r²SCAN+U gives 4H-Ba₀.₅Sr₀.₅MnO₃ a S_vib(50 K) of 7.0 J/(mol K), a S_vib(100 K) of 26.5 J/(mol K), a S_vib(200 K) of 67.5 J/(mol K), a S_vib(298 K) of 102.5 J/(mol K), a S_vib(600 K) of 178.0 J/(mol K) and a S_vib(1000 K) of 239.0 J/(mol K).
r²SCAN+U predicts that CuMg2Co3O8 [R3m] has a S_vib(50 K) of 6 J/(mol K), a S_vib(100 K) of 31 J/(mol K), a S_vib(200 K) of 111 J/(mol K), a S_vib(298 K) of 195 J/(mol K), a S_vib(600 K) of 396 J/(mol K) and a S_vib(1000 K) of 563 J/(mol K).
r2SCAN gives CuAg₂P₂O₇ [C2/c, No. 15] a S_vib(50 K) of 42 J/(mol K), a S_vib(100 K) of 101 J/(mol K), a S_vib(200 K) of 198 J/(mol K), a S_vib(298 K) of 274 J/(mol K), a S_vib(600 K) of 440 J/(mol K) and a S_vib(1000 K) of 582 J/(mol K).
r2SCAN gives BaSbF₅ [Pbcm, No. 57] a S_vib(50 K) of 28.7 J/(mol K), a S_vib(100 K) of 77.0 J/(mol K), a S_vib(200 K) of 157.5 J/(mol K), a S_vib(298 K) of 216.3 J/(mol K), a S_vib(600 K) of 330.4 J/(mol K) and a S_vib(1000 K) of 417.9 J/(mol K).
r2SCAN gives ordered BaHf₀.₅Ti₀.₅N₂ [P4mm, No. 99] a S_vib(50 K) of 10.8 J/(mol K), a S_vib(100 K) of 32.0 J/(mol K), a S_vib(200 K) of 70.0 J/(mol K), a S_vib(298 K) of 99.6 J/(mol K), a S_vib(600 K) of 161.6 J/(mol K) and a S_vib(1000 K) of 210.4 J/(mol K).
r²SCAN+U gives NbCrO₄ [C2/m, No. 12] a S_vib(50 K) of 3.0 J/(mol K), a S_vib(100 K) of 17.4 J/(mol K), a S_vib(200 K) of 57.6 J/(mol K), a S_vib(298 K) of 96.0 J/(mol K), a S_vib(600 K) of 183.0 J/(mol K) and a S_vib(1000 K) of 255.0 J/(mol K).
r2SCAN predicts that ZnInRhO4 [Imma] has a S_vib(50 K) of 7.7 J/(mol K), a S_vib(100 K) of 31.5 J/(mol K), a S_vib(200 K) of 85.4 J/(mol K), a S_vib(298 K) of 133.0 J/(mol K), a S_vib(600 K) of 238.7 J/(mol K) and a S_vib(1000 K) of 324.1 J/(mol K).
r²SCAN+rVV10 gives C2H6N4NaO4P [C2/c] a S_vib(50 K) of 22 J/(mol K), a S_vib(100 K) of 67 J/(mol K), a S_vib(200 K) of 151 J/(mol K), a S_vib(298 K) of 225 J/(mol K), a S_vib(600 K) of 409 J/(mol K) and a S_vib(1000 K) of 581 J/(mol K).
r2SCAN predicts that Sc₂Se₃ [R-3, No. 148] has a S_vib(50 K) of 16.0 J/(mol K), a S_vib(100 K) of 56.5 J/(mol K), a S_vib(200 K) of 124.0 J/(mol K), a S_vib(298 K) of 169.5 J/(mol K), a S_vib(600 K) of 254.0 J/(mol K) and a S_vib(1000 K) of 317.0 J/(mol K).
r²SCAN+rVV10 gives Y₂BaTe₄ [Cmcm, No. 63] a S_vib(50 K) of 59.5 J/(mol K), a S_vib(100 K) of 143.5 J/(mol K), a S_vib(200 K) of 252.0 J/(mol K), a S_vib(298 K) of 319.2 J/(mol K), a S_vib(600 K) of 439.6 J/(mol K) and a S_vib(1000 K) of 528.5 J/(mol K).
r²SCAN+rVV10 predicts that CdCa₂As₂ [Cmc2₁, No. 36] has a S_vib(50 K) of 22.0 J/(mol K), a S_vib(100 K) of 67.0 J/(mol K), a S_vib(200 K) of 137.5 J/(mol K), a S_vib(298 K) of 184.0 J/(mol K), a S_vib(600 K) of 269.0 J/(mol K) and a S_vib(1000 K) of 332.5 J/(mol K).
r²SCAN+U predicts that spinel Co₂SiO₄ has a S_vib(50 K) of 2.8 J/(mol K), a S_vib(100 K) of 18.9 J/(mol K), a S_vib(200 K) of 65.1 J/(mol K), a S_vib(298 K) of 108.5 J/(mol K), a S_vib(600 K) of 208.6 J/(mol K) and a S_vib(1000 K) of 291.9 J/(mol K). Experiment gives Co2SiO4 (olivine, Pnma) a standard entropy of 142.6 J/(mol K) (single crystal, 298.15 K, integration of adiabatic calorimetry heat capacity).
r²SCAN+rVV10 gives rock-salt SrS [Fm-3m] a S_vib(50 K) of 6.0 J/(mol K), a S_vib(100 K) of 21.8 J/(mol K), a S_vib(200 K) of 48.6 J/(mol K), a S_vib(298 K) of 67.0 J/(mol K), a S_vib(600 K) of 100.8 J/(mol K) and a S_vib(1000 K) of 126.0 J/(mol K). In experiments on it, the standard entropy is 68.4 J/(mol K).
r2SCAN predicts that CuLiO₂ [C2/m, No. 12] has a S_vib(50 K) of 2.8 J/(mol K), a S_vib(100 K) of 14.0 J/(mol K), a S_vib(200 K) of 42.8 J/(mol K), a S_vib(298 K) of 69.6 J/(mol K), a S_vib(600 K) of 129.2 J/(mol K) and a S_vib(1000 K) of 177.6 J/(mol K).
r2SCAN gives Sn₂Na₃ClF₆ [R-3c, No. 167] a S_vib(50 K) of 48 J/(mol K), a S_vib(100 K) of 132 J/(mol K), a S_vib(200 K) of 275 J/(mol K), a S_vib(298 K) of 377 J/(mol K), a S_vib(600 K) of 575 J/(mol K) and a S_vib(1000 K) of 726 J/(mol K).
r2SCAN predicts that PtCa₃O₆ [R-3, No. 148] has a S_vib(50 K) of 11 J/(mol K), a S_vib(100 K) of 44 J/(mol K), a S_vib(200 K) of 128 J/(mol K), a S_vib(298 K) of 200 J/(mol K), a S_vib(600 K) of 354 J/(mol K) and a S_vib(1000 K) of 477 J/(mol K).